Crystal  Symmetry  Functional  Bulk modulus B0 [GPa]  observed
BeB₂C₂  #6  DFT-r2SCAN  181  -
InYSbAsO₈  #119  DFT-PBEsol  140  -
Sn₂AlLiO₆  #146  DFT-PBEsol  142  -
MoIn₂O₆  #136  DFT-r2SCAN  189  -
CoMg₂B₆  #55  DFT-r2SCAN  189  -
Ga₂ScY  #38  DFT-r2SCAN  76  -
ordered MnGa₀.₂₅Al₀.₇₅  #47  DFT-r2SCAN  98  -
Zr₂Ta₅  #139  PET-OMAD-S (machine-learned potential)  127  -
half-Heusler RhHfSb  -  DFT-r2SCAN  155  -
Pt₂Ca₃Sr₂  #12  DFT-r2SCAN  30  -
ordered LaAgAl₀.₅In₀.₅Ga₂  #25  DFT-r2SCAN  78  -
La4PdAl12  Im-3m  DFT-r2SCAN  76  -
LiMo2N3  R-3m  DFT-PBEsol  217  -
1T-ZrTe₂  -  r2SCAN+rVV10  27  -
ordered Ga₀.₈Al₀.₂As₀.₂P₀.₈  #160  PET-OMAD-S (machine-learned potential)  76  -
ilmenite-type SnCaO₃  -  DFT-r2SCAN  138  SnCaO3 (Pnma): bulk modulus = 166 GPa (powder, ultrasonic interferometry)